DFT results

[PBEsol] ZrPdSi (Pnma), at 6 GPa: volume = 16 A^3/atom
[PBEsol] ZnGeP2 (P-4m2): volume = 20 A^3/atom; vs experiment: ZnGeP2 (I-42d): volume 20.05 Å³/atom (diffraction)
[r2SCAN+U] ZrV2O6 (C2/c): volume = 11 A^3/atom
[r2SCAN+rVV10] CdxZn1−xS (x = 0.5) (P6_3mc), substitutionally disordered alloy: volume = 22 A^3/atom
[r2SCAN] YMgPtAg (F-43m): volume = 20 A^3/atom
[B3LYP] Cu16Al16SnTe15S16 (P1): volume = 24 A^3/atom
[optPBE-vdW] ZrMn6GaSi5 (P-6m2): volume = 13 A^3/atom
[HSE06] MgTa2O6 (Pbcn): volume = 11 A^3/atom; vs experiment: MgTa2O6 (P42/mnm): volume 11.38 Å³/atom (diffraction)
[r2SCAN] KRhSeS (R3m): volume = 22 A^3/atom
[r2SCAN] beta-Al2TiO5, +1% uniaxial strain along [001]: volume = 10 A^3/atom
[PBEsol] In3As2 (P-3m1): volume = 25 A^3/atom
[r2SCAN] Zr2Ti3S2 (C2/m): volume = 16 A^3/atom
[PBEsol] Cu3Si (P6_3/mmc): volume = 12 A^3/atom
[r2SCAN] Ni6GeAs (P4/mmm): volume = 11 A^3/atom
[r2SCAN+D3(BJ)] Ba3Sr3O2S4 (Cm): volume = 26 A^3/atom
[r2SCAN] AgSb2F11 (I4/mcm): volume = 16 A^3/atom
[r2SCAN] LaYMnRh2 (Pmmn): volume = 21 A^3/atom
[r2SCAN] Sc2GaAl3 (Fmmm): volume = 18 A^3/atom
[r2SCAN] Ba5RhAg2O (Cmc2_1): volume = 36 A^3/atom
[r2SCAN] Hf3Pd3Sb4 (I-43d): volume = 21 A^3/atom
[LDA] CsIO3 (R3m): volume = 18 A^3/atom; vs experiment: volume 20.37 Å³/atom (296 K, diffraction)
[r2SCAN+D3(BJ)] Li2TeIBr5 (Cm): volume = 29 A^3/atom
[r2SCAN] Sr3Pd2Ga (Pnma): volume = 29 A^3/atom
[vdW-DF3-opt1] trigonal silver fulminate (AgNCO) (R-3): volume = 16 A^3/atom; vs experiment: volume 16.27 Å³/atom (diffraction)
[r2SCAN+rVV10] La2InGe2 (P4/mbm): volume = 26 A^3/atom
[r2SCAN] ScCo0.75Pt0.25Si (Pnma), random alloy: volume = 15 A^3/atom
[r2SCAN] ScVAl (Imma): volume = 18 A^3/atom
[r2SCAN] Pd2Cu3Zn (C2/m): volume = 13 A^3/atom
[r2SCAN] La2YPd2 (P4/mbm): volume = 26 A^3/atom
[Stillinger-Weber (force field)] Hg3Zn3Se4Te2 (Cm), +0.8% biaxial strain in the (100) plane: volume = 27 A^3/atom
[LDA] zinc-blende GaAs (F-43m): volume = 22 A^3/atom; vs experiment: volume 22.59 Å³/atom (diffraction)
[MACE-MPA-0 (machine-learned potential)] Sr2Ni3RuGe4 (C222): volume = 19 A^3/atom